At the hybrid DFT (HSE06) level, Li$_2$Hg$_2$PSb in R3m, rhombohedral (uniaxial strain ∥ [1-100]: -1.5%) shows a volume per atom of 21.7 A^3/atom.
According to hybrid DFT (HSE06), MoIrCu$_4$ in F-43m, cubic has a volume per atom of 12.4 A^3/atom.
According to r2SCAN+rVV10, (NH$_4$)$_2$C$_8$O$_4$F$_4$ in C2/m, monoclinic has a volume per atom of 8.8 A^3/atom. Experiment gives it a volume of 9.36 Å³/atom (293 K, diffraction).
At the BEEF-vdW level, HgZnS$_2$ in Cm, monoclinic shows a volume per atom of 23.8 A^3/atom.
According to DFT (r2SCAN), K$_2$AuP in Cmcm, orthorhombic has a volume per atom of 27.9 A^3/atom. Experimentally, it has a volume of 27.90 Å³/atom (diffraction).
At the PET-OMat-S+D3(BJ) (machine-learned potential) level, BiSBr in P3m1, trigonal shows a volume per atom of 29.6 A^3/atom. As measured, BiSBr (Pnma) has a volume of 26.00 Å³/atom (diffraction).
According to revPBE, LaIr$_3$ in R-3m, rhombohedral has a volume per atom of 19.0 A^3/atom.
At the r2SCAN+rVV10 level, LaAgSn$_2$Se$_4$ in P2/m, monoclinic shows a volume per atom of 26.7 A^3/atom.
At the DFT (r2SCAN) level, Ti$_3$Co$_2$Ni in P4/mmm, tetragonal shows a volume per atom of 13.3 A^3/atom.
According to BEEF-vdW, SiC in P-6m2, hexagonal (4 GPa) has a volume per atom of 13.1 A^3/atom. When SiC (R3m) at ambient pressure is measured, the volume is 10.33 Å³/atom (diffraction).
At the Stillinger-Weber (force field) level, HgS in P6$_3$mc, hexagonal shows a volume per atom of 25.1 A^3/atom. Experimentally, HgS (F-43m) has a volume of 25.05 Å³/atom (diffraction).
According to DFT (r2SCAN), Sr7TiN6 in Pbcn has a volume per atom of 19.1 A^3/atom.
At the DFT (r2SCAN) level, Ga$_2$PAs in P-3m1, trigonal shows a volume per atom of 18.1 A^3/atom.
According to DFT (r2SCAN), RaZn(CO3)2 in R-3 has a volume per atom of 12.7 A^3/atom.
At the DFT-PBEsol level, Co$_8$Al in I4/mmm, tetragonal shows a volume per atom of 10.6 A^3/atom.
At the MACE-MPA-0 (machine-learned potential) level, Ti$_3$NbFe in C2/m, monoclinic (2 GPa) shows a volume per atom of 15.4 A^3/atom.
At the r2SCAN+U level, Ba$_3$CrZr$_2$O$_9$ in C2/m, monoclinic shows a volume per atom of 13.8 A^3/atom.
At the r2SCAN+U+rVV10 level, V₂WBr₁₂ in No. 12 shows a volume per atom of 28.5 A^3/atom.
At the DFT-PBEsol level, orthorhombic YAlO$_3$ (9 GPa) shows a volume per atom of 9.7 A^3/atom. When YAlO3 (P63/mmc) at ambient pressure is measured, the volume is 12.34 Å³/atom (diffraction).
At the hybrid DFT (HSE06) level, LaYPd$_2$ in Pm, monoclinic shows a volume per atom of 24.1 A^3/atom.
According to DFT (r2SCAN), Li$_2$Pt$_3$ in P6$_3$/mmc, hexagonal has a volume per atom of 14.1 A^3/atom.
According to BEEF-vdW, SrCuGe in P63/mmc (+1.6% biaxial strain in the (11-20) plane) has a volume per atom of 24.9 A^3/atom.
At the PBEsol+D3(BJ) level, Mg5ZnO6 in P-4m2 (at 3 GPa) shows a volume per atom of 14.1 A^3/atom.
According to DFT (r2SCAN), ZrTi$_3$Si$_4$ in Cm, monoclinic has a volume per atom of 15.6 A^3/atom.
At the HISS level, Ga3AlN2P2 in R3m shows a volume per atom of 15.3 A^3/atom.
At the r2SCAN+U level, Na$_2$MnGeCl$_6$ in R3, rhombohedral shows a volume per atom of 24.1 A^3/atom.
At the DFT (r2SCAN) level, BONH2 in Cc shows a volume per atom of 6.1 A^3/atom.
At the r2SCAN+rVV10 level, CaAgBi2 in P4/nmm shows a volume per atom of 26.7 A^3/atom.
According to r2SCAN+rVV10, SnSiF in R-3m has a volume per atom of 24.0 A^3/atom.
According to DFT (r2SCAN), La$_2$Pd$_{15}$Ag$_2$ in R-3m, rhombohedral has a volume per atom of 17.4 A^3/atom.
According to DFT (r2SCAN), V3Cr5 in P4/mmm has a volume per atom of 12.8 A^3/atom.
At the DFT (r2SCAN) level, Sr$_4$Mn$_3$Ge$_3$O$_{15}$ in P6$_3$/m, hexagonal shows a volume per atom of 13.3 A^3/atom. When it is measured, the volume is 13.28 Å³/atom (293 K, diffraction).